First-principles data

| Compound | Symmetry | System | Theory | Remark | Result | measured |
|---|---|---|---|---|---|---|
| Mo4As3S8 | P-3 | - | vdW-DF-cx | - | total magnetic moment per atom 0.00 Bohr magnetons per atom | - |
| LiNbIr6 | P-6m2 | - | DFT-r2SCAN | - | total magnetic moment per atom 0.00 Bohr magnetons per atom | - |
| Ti2RhCu | I4/mmm | - | DFT-r2SCAN | - | total magnetic moment per atom 0.09 Bohr magnetons per atom | - |
| tetragonal CoSn2(110) grown on tetragonal HgCdTe2(001) [zincblende (100)] | - | - | r²SCAN+rVV10 | - | shortest film–substrate distance 2.62 angstrom; interface dipole 0.07 eV | - |
| K2PdH3Cl | Amm2 | - | DFT-PBEsol | without LO-TO splitting | highest optical phonon frequency at Γ 1986 1/cm | - |
| Ti2Co3Zn | P-3m1 | in the unit cell of Mn2Co3Zn | DFT-PBEsol | - | density of states N(E) averaged over approximately E_F ± 0.4 eV 0.737 states/eV per atom | - |
| C18H16ClN3O2 | P-1 | - | r²SCAN+rVV10 | - | shortest C–H distance 1.08 angstrom; shortest C–O distance 1.22 angstrom; shortest C–N distance 1.32 angstrom; N–N nearest-neighbor distance 1.33 angstrom; C–C nearest-neighbor distance 1.38 angstrom; shortest C–Cl distance 1.75 angstrom | - |
| LaRu2Sn2B | P4/mmm | - | DFT-r2SCAN | - | heat of formation -0.48 eV atom⁻¹ | - |
| Tl2MgCdBr6 | R-3 | - | r²SCAN+rVV10 | - | Br 4p-band center vs. VBM (occupied states) -1.56 eV | - |
| samarium orthoaluminate perovskite | - | - | DFT-HSE06 | 4f levels left out | calculated E_g^dir 6.21 eV | - |
| AGSe (AgGaSe2) | P-4m2 | - | DFT-r2SCAN | - | V/N 24.8 Å³ per atom | AgGaSe2 (I-42d): volume = 24.42 Å³/atom (diffraction) |
| In2Al2N3Sb | Pm | - | PET-OMat-S (machine-learned potential) | - | lowest optical phonon frequency at Γ (imaginary shown as negative) 65.22 1/cm | - |
| Bi2YS4Cl | C2/m | at 0.5 GPa | TASK | - | calculated lowest direct bandgap 2.979 eV | - |
| Mg5Pt | Cmcm | - | DFT-r2SCAN | - | mean Bader charge on magnesium atoms 0.79 e; mean Bader charge on platinum atoms -3.94 e | - |
| P42/nmc Zn3P2(001) on R-3m NaErS2(10-14) | - | - | r²SCAN+rVV10 with HSE06 band edges | 4f levels left out | VBM of Zn3P2 relative to NaErS2 2.48 eV; CBM of Zn3P2 relative to NaErS2 0.510 eV | - |
| BiAsSe3 | P21/m | - | r²SCAN+SOC | The undoped crystal's own electrons and holes change the coefficient by 10 μV/K or more up to 10¹⁹ per cm³ at 600 K and up to 10²⁰ at 900 K, and the second set's often at heavier doping and lower temperature too. Those values hang on the gap, and on giving electrons and holes the same relaxation time. r2SCAN usually makes a gap too narrow. HSE06 gives these bands a gap of 0.67 eV | electrical conductivity divided by relaxation time (undoped, third-best conducting axis, 300 K) 0.00014 ×10¹⁸ per Ω m s; electrical conductivity divided by relaxation time (undoped, third-best conducting axis, 600 K) 0.024 ×10¹⁸ per Ω m s; electrical conductivity divided by relaxation time (undoped, third-best conducting axis, 900 K) 0.17 ×10¹⁸ per Ω m s | - |
| Nb3W(PO4)6 | R3 | - | r²SCAN+U | - | 300 K effective density of valence-band states N_V 1.3e+21 cm⁻³; splitting between the top valence band and the next same-spin band 0.00 eV; energy spacing ΔE between the α- and β-spin valence-band tops 2.65 eV | - |
| filled skutterudite Co4SnSb12 | - | (100) facet, spin-paired calculation | DFT-r2SCAN | - | surface formation energy 0.71 J/m2 | - |
| Ag2AuBi | Cmcm | - | DFT-r2SCAN | - | mean imaginary part of the interband dielectric function from 800 to 2500 nm 46 | - |
| Sr5Zn4 | C2/m | - | DFT-r2SCAN | - | width of the energy range where the principal components of Re ε differ in sign 0.00 eV; mean imaginary part of the interband dielectric function from 800 to 2500 nm 34 | - |
| LaMgTe2 | Amm2 | - | r²SCAN+rVV10 | - | lanthanum electric field gradient (V_zz) 9.65 ×10²¹ V/m²; magnitude of the La quadrupole coupling constant 48.1 MHz; highest nuclear quadrupole resonance frequency of lanthanum 10.3 MHz | - |
| SrCaAg2F6 | P21/c | - | DFT-r2SCAN | - | shortest Ca–F distance 2.23 angstrom; shortest Ag–F distance 2.37 angstrom; shortest Sr–F distance 2.38 angstrom | - |
| 4H-silicon carbide | - | P_i migration, charge state -1 | DFT-r2SCAN | - | E_mig within the (0 0 1) plane 1.35 eV; upper bound to the energy barrier for migration in three dimensions 1.98 eV | - |
| Ba2MnSnO6 | Fm-3m | - | r²SCAN+U | - | V/N 13.0 Å³ per atom | - |
| YPt3P | I4mm | - | r²SCAN+SOC | - | density of states N(E) averaged over approximately E_F ± 0.2 eV 0.366 states/eV per atom | - |
| Si2AsH4 | R-3 | - | DFT-r2SCAN | - | density 0.94 g/cm³; formation energy with respect to competing phases 27 meV per atom; cohesive energy 3.09 eV atom⁻¹ | - |
| cubic Sc2O3(100) grown on tetragonal SnO2(100) | - | - | r²SCAN+rVV10 | - | separation work 1.34 J/m2; shortest film–substrate distance 1.93 angstrom; interface dipole -0.496 eV | - |
| Cs5HBr4 | I4/m | - | DFT-r2SCAN | doubtful | orientationally averaged effective hole mass (harmonic average) 3.719 m_e | - |
| Pd2SnGe | P21/c | - | DFT-r2SCAN | - | Ge 4s orbital occupancy per atom 1.5; band center ε_4s − E_F of occupied Ge states -8.93 eV; Ge 4p orbital occupancy per atom 2.6; band center ε_4p − E_F of occupied Ge states -3.86 eV | - |
| L10 NiFe | P4/mmm | under uniaxial strain of +3% in the [100] direction | optPBE-vdW | - | V/N 11.6 Å³ per atom | unstrained NiFe (P4/mmm): volume = 11.49 Å³/atom (diffraction) |
| WxSn1−xS2 (x = 0.872) | R3m | randomly mixed alloy | r²SCAN+rVV10 | The semilocal gap was 0.05 eV narrower at other k-points than at the end members' valleys, so the gap is too wide by about that | V/N 18.8 Å³ per atom | - |
| Y6ZnGe2S14 | P3 | - | DFT-r2SCAN | - | mean longitudinal optical phonon energy 35 meV | - |